| Crystal | Space group | System | Method | Remark | Mean atomic volume [Å³/atom] | observed |
|---|---|---|---|---|---|---|
| LaFeCo2 | R-3m, No. 166 | - | r²SCAN | - | 18.4 | - |
| C4H6N6O5 | P21 | - | r2SCAN+rVV10 | - | 9.4 | volume 10.02 Å³/atom (173 K, diffraction) |
| γ-LiFeO2 | - | - | r2SCAN+U | - | 8.9 | - |
| Sc4TeS3Se | P-1, No. 2 | - | MACE-MPA-0 (machine-learned potential) | - | 21.6 | - |
| Cu3Au3Ga2 | Fmmm | - | r²SCAN | - | 14.7 | - |
| CaAl2SiO6 | P21/c, No. 14 | - | r²SCAN | - | 10.6 | - |
| MgZn6S6Se | R3m, No. 160 | -1% isotropic strain within the (0001) plane | r²SCAN | - | 20.1 | - |
| CaCuF6 | P-1, No. 2 | - | r²SCAN | - | 12.6 | - |
| GaB2As3 | Imm2 | - | PBEsol | - | 16.2 | - |
| SrLa2SnO6 | R3 | R3 order with 62% unlike pairs | HSE06 | doubtful: a label or description may not fit the structure that was computed | 15.8 | - |
| Ca2TiO(PO4)2 | Cc | - | r²SCAN | - | 11.4 | - |
| Hg6STe5 | C222 | - | LDA | - | 32.2 | - |
| YVB4 | P6/mmm, No. 191 | - | LAK | - | 9.8 | - |
| LiAgGeO2 | Cm, No. 8 | spin-restricted | r²SCAN | - | 11.2 | - |
| Ta11Mn | Cmmm, No. 65 | - | PBEsol | - | 17.0 | - |
| Sr2InAlO5 | Ima2 | - | r²SCAN | - | 14.2 | - |
| Al7SbC32N16H32Br24 | C2 | - | r2SCAN+D4 | - | 15.7 | - |
| BaRhIrZn | R3m, No. 160 | - | r²SCAN | - | 23.4 | - |
| Bi2NiTcO6 | P21/c, No. 14 | - | r2SCAN+U | - | 12.3 | - |
| Ga2Te5 | P4/nnc, No. 126 | - | r2SCAN+rVV10 | - | 31.8 | - |
| Rb2Be2BrCl5 | Cm, No. 8 | - | PBEsol | - | 27.8 | - |
| AlBAs2 | P-4m2, No. 115 | - | PET-MAD-S 1.6 (machine-learned potential) | - | 18.0 | - |
| MgNiPt3O8 | R-3m | - | r2SCAN+U | - | 12.2 | - |
| NbCo2Cu | Fm-3m, No. 225 | - | r²SCAN | - | 12.2 | - |